formula & space group & system & theory & static dielectric constant & lab value \\
\hline
Ga$_2$Al$_3$P$_3$As$_2$ & Imm2, orthorhombic & at 1 GPa & PBEsol & 11.8 & - \\
SrMg$_2$TeO$_6$ & R$\bar{3}$, rhombohedral & at 2.5 GPa & r²SCAN & 11.0 & - \\
ZrGeO$_4$ & I4$_1$/amd, tetragonal & - & r²SCAN & 14.6 & - \\
CuSnIrS$_4$ & Imma, orthorhombic & - & r²SCAN & 12.7 & - \\
RbLi2InBr5Cl & P1 & at 4 GPa & r²SCAN & 6.4 & - \\
hexagonal potassium hexafluorouranate(IV) & P$\bar{6}$2m & - & r2SCAN+U and HSE06 & 8.4 & - \\
CsRbBr$_2$F$_2$ & I4mm, tetragonal & - & r²SCAN & 8.5 & - \\
tetragonal zircon BiVO$_4$ & I4$_1$/amd, tetragonal & +1.6% biaxial strain in the (001) plane, other dimensions held & PBEsol & 74.0 & unstrained BiVO4 (C2/c): static permittivity = 68 (polycrystal, microwave measurement at 5 GHz) \\
MgZn3Te4 & Pm & - & r²SCAN & 9.6 & - \\
Rb$_2$MnCl$_6$ & Fm$\bar{3}$m, cubic & - & r2SCAN+U+rVV10 and HSE06 & 5.5 & - \\
2H-MoTe2 & P63/mmc & - & r2SCAN and r2SCAN+rVV10 & 16.6 & static permittivity = 22.3 (2H, in the basal plane, infrared reflectivity) \\
BaMgSnTe$_3$ & P2$_1$/m, monoclinic & - & r2SCAN and r2SCAN+rVV10 & 20.1 & - \\
Al$_4$CO$_4$ & Cmc2$_1$, orthorhombic & - & r²SCAN & 5.9 & - \\
ZnS2O7 & P-1 & - & r²SCAN & 5.8 & - \\
K2NaNF6 & Fm-3m & - & r2SCAN+D3(BJ) & 22.1 & - \\
BaPbSi$_2$O$_6$ & Cmcm, orthorhombic & - & r²SCAN & 9.7 & - \\